DFT results

formula & symmetry & case & theory & remark & result & expt. \\
\hline
RhHf$_{2}$N$_{2}$ & #139 & - & DFT (r2SCAN) & metallic, and in good metals electrons carry most of the heat & Wiedemann–Franz electronic thermal conductivity at 300 K 45 W m-1 K-1; ratio of bulk to shear moduli (K/G) 1.78; speed of sound (longitudinal) 5.97 km/s; shear wave velocity 3.38 km/s; average elastic wave velocity v$_{m}$ 3.76 km/s; characteristic Debye temperature Θ 486 K; κ$_{L}$,min 1.3 W m-1 K-1 & - \\
TiTaSe$_{4}$ & #12 & - & r2SCAN+rVV10 & - & imaginary dielectric function ε$_{2}$ (interband only) at 3 eV 4.7; imaginary dielectric function ε$_{2}$ (interband only) at 5 eV 8.7 & - \\
Cd$_{5}$TeS$_{4}$ & #119 & - & HSE06 + spin-orbit coupling & - & S (undoped, τ ∝ 1/DOS, 900 K) -673 uV/K & - \\
MnPO$_{4}$ & #15 & at 600 K & r2SCAN+U & - & lattice thermal conductivity (k$_{L}$) 4.6 W m-1 K-1; k$_{L}$ (no isotope scattering) 4.6 W m-1 K-1; κ$_{L}$ at 100 nm grain size 3.7 W m-1 K-1; thermal diffusivity of the lattice 1.4 mm²/s; constant-volume heat capacity 3.25 MJ/(m³ K); anharmonic phonon linewidth as a percentage of phonon frequency (weighted by heat capacity) 3.4 & - \\
Immm LiC(011) on a Fm$\bar{3}$m MnSe(100) substrate & - & - & r2SCAN+rVV10 & - & interfacial work of separation 0.59 J m-2; shortest interatomic distance across the interface 2.28 Å; interfacial dipole -2.03 eV & - \\
CdInAsS & #160 & - & DFT-PBEsol & - & average volume per atom 26.5 Å³/atom & - \\
Cu2HgSiSe2S2 & Fmm2 & electrons & HSE06 + spin-orbit coupling & - & Seebeck coefficient (1e+18 cm⁻³ doping, 300 K) -276 uV/K; Seebeck coefficient (1e+19 cm⁻³ doping, 300 K) -109 uV/K; Seebeck coefficient (1e+20 cm⁻³ doping, 300 K) -44 uV/K & - \\
PdAg$_{2}$Sn$_{4}$ & #12 & - & DFT (r2SCAN) & - & N(E$_{F}$) including spin-orbit coupling 0.36 per eV per atom & - \\
RhSbAs & #14 & substitutional C impurity at the As site (CAs), in the growth that favours it most & r2SCAN with HSE06 band edges & - & formation energy at the VBM for charge state +1 3.60 eV; formation energy at the VBM for charge state 0 3.98 eV; formation energy at the VBM for charge state -1 4.00 eV & - \\
MnHP$_{2}$O$_{7}$ & #14 & (001) face, outermost layer Mn, subsurface HO$_{4}$ & r2SCAN+U & - & μ$_{loc}$ (topmost Mn atoms) 3.23 Bohr magnetons & - \\
Sc4Mg3Fe & P4/mmm & - & DFT (r2SCAN) & - & mean-field ordering temperature 1100 K; Weiss temperature 1100 K & - \\
columbite-type ZnV$_{2}$O$_{6}$ & - & - & DFT (r2SCAN) & - & elastic shear modulus 61.4 GPa; Young's modulus (Y) 163 GPa; transverse contraction ratio 0.33; density 4.84 g/cc; bulk modulus 159 GPa; universal anisotropic index 0.76 & ZnV2O6 (C2): density 4350 kg/m³; ZnV2O6 (monoclinic ambient phase, C2/m): bulk modulus 129 GPa (300 K, high-pressure synchrotron powder XRD) \\
Zn2GeO4 & R-3 & - & DFT (r2SCAN) & - & formation energy -1.73 eV per atom & - \\
TiO$_{2}$-II & #60 & - & DFT (r2SCAN) & - & dω/dP of the highest-frequency phonon 4.1 cm-1/GPa; mode Grüneisen parameter of the highest-frequency phonon 1.13; lowest mode gamma of vibrations at 50 cm-1 or higher -0.11; modulus of volume elasticity 228 GPa & bulk modulus 206 GPa (quasi-hydrostatic compression in a laser-heated diamond anvil cell) \\
ZrCu$_{2}$As$_{2}$ & #164 & - & DFT (r2SCAN) & - & lightness (L*) 74; a* value -2; b* value -3; C* (CIELAB color) 4 & - \\
LuScO$_{3}$ & #185 & - & DFT (r2SCAN) & - & elastic modulus c$_{11}$ 261 GPa; elastic modulus c$_{12}$ 134 GPa; elastic modulus c$_{13}$ 109 GPa; elastic modulus c$_{33}$ 285 GPa; elastic modulus c$_{44}$ 87.3 GPa & - \\
TbYH$_{2}$I$_{4}$ & #187 & - & hybrid DFT (HSE06) & 4f levels left out & computed minimum direct band gap 3.93 eV; computed band gap in the presence of spin-orbit coupling 3.47 eV; computed smallest direct gap including spin–orbit coupling (SOC) 3.80 eV & - \\
Ni3Sn-type Sc$_{3}$In & - & - & DFT (r2SCAN) & - & avg. Bader vol. (Sc) 16.2 Å3; avg. Bader vol. (In) 40.4 Å3 & - \\
P$\bar{3}$m1 CaCd$_{2}$Sb$_{2}$(0001) on a R$\bar{3}$c FeBO$_{3}$(0001) substrate & - & - & r2SCAN+rVV10 & - & interfacial work of separation 0.84 J m-2; shortest interatomic distance across the interface 2.30 Å; interfacial dipole -2.02 eV & - \\
Ti$_{2}$PtAl$_{3}$ & #194 & (10$\bar{1}$0) face, 4.5 Å film & hybrid DFT (HSE06) & - & computed band gap 0.00 eV & - \\
Nb2CP & P63/mmc & - & DFT (r2SCAN) & - & SC gap 0.21 meV; superconducting gap spread 48 %; London penetration depth λ$_{L}$ 46 nm; coherence length 440 nm; phonon-enhanced Sommerfeld coefficient 4.6 mJ/(K² mol of formula units); density of states at the Fermi level for both spins 0.33 per eV per atom & - \\
Sc$_{3}$SbTe$_{3}$ & #214 & at 300 K & r2SCAN+rVV10 & - & lattice thermal conductivity (k$_{L}$) 4.4 W m-1 K-1; k$_{L}$ (no isotope scattering) 4.7 W m-1 K-1; κ$_{L}$ at 100 nm grain size 2.7 W m-1 K-1; thermal diffusivity of the lattice 3.2 mm²/s; constant-volume heat capacity 1.40 MJ/(m³ K); anharmonic phonon linewidth as a percentage of phonon frequency (weighted by heat capacity) 1.1 & - \\
AgAuIn$_{3}$AsTe$_{4}$ & #5 & - & hybrid DFT (HSE06) & - & computed band gap 0.95 eV & - \\
defect chalcopyrite CdAl2Se4 & I-4 & electrons & HSE06 + spin-orbit coupling & - & Seebeck coefficient (1e+18 cm⁻³ doping, 900 K) -444 uV/K; Seebeck coefficient (1e+19 cm⁻³ doping, 900 K) -252 uV/K; Seebeck coefficient (1e+20 cm⁻³ doping, 900 K) -98 uV/K & - \\
Pnma BaSi$_{2}$O$_{5}$(100) on a P6$_{3}$/mmc Na$_{3}$Sb(0001) substrate & - & - & r2SCAN+rVV10 & - & interfacial work of separation 0.678 J m-2; shortest interatomic distance across the interface 2.23 Å; interfacial dipole -1.14 eV & - \\
Na2PuSn3Se6 & C2/m & - & r2SCAN+rVV10 & - & energy separation to the next valence band of the same spin 0.02 eV & - \\
SrO$_{2}$ & #62 & small hole polaron & DFT (r2SCAN) & - & trapping energy 0.99 eV; trap level above the valence band edge 2.30 eV; distortion energy E$_{dist}$ 1.31 eV; activation energy for hopping 0.43 eV & - \\
Ni$_{2}$IrZn$_{4}$ & #139 & - & DFT (r2SCAN) & - & N(E$_{F}$) 0.34 per eV per atom & - \\
GdVO4 & I41/amd & neutral O vacancy, O-rich & DFT (r2SCAN) & - & unrelaxed E$_{form}$ 5.94 eV; change in net magnetic moment 0.0 Bohr magnetons & - \\
Sr$_{8}$Zn$_{2}$In & #12 & - & DFT (r2SCAN) & - & ρλ along the worst axis 54.3 ×10⁻¹⁶ Ω m²; charge-current spin polarization P$_{j}$ -75 % & - \\
InGaN$_{2}$ & #26 & n-type carriers & PBEsol on HSE06 bands & - & energy of the highest-frequency phonon mode 85 meV & - \\
BaCeCuSe3 & Cmcm & - & r2SCAN+rVV10 & - & formation energy -1.83 eV per atom & - \\